DFT results

Within hybrid DFT (HSE06), M'-lutetium orthotantalate is found to have a high-frequency dielectric constant of 4.15, a n of 2.04, a refractive index anisotropy (Δn) of 0.074, a normal-incidence reflectance below the band gap of 0.117 and an electronic polarizability of 8.73 Å³ per formula unit. As measured, it has an electronic permittivity of 4.18 (M'-type fergusonite, P2/a, ceramic, 300 K, infrared reflectivity fit).
Within hybrid DFT (HSE06), Cd4TeSe2S [No. 121] is found to have a high-frequency dielectric constant of 6.16, a n of 2.48, a refractive index anisotropy (Δn) of 0.009, a normal-incidence reflectance below the band gap of 0.181 and an electronic polarizability of 34.9 Å³ per formula unit.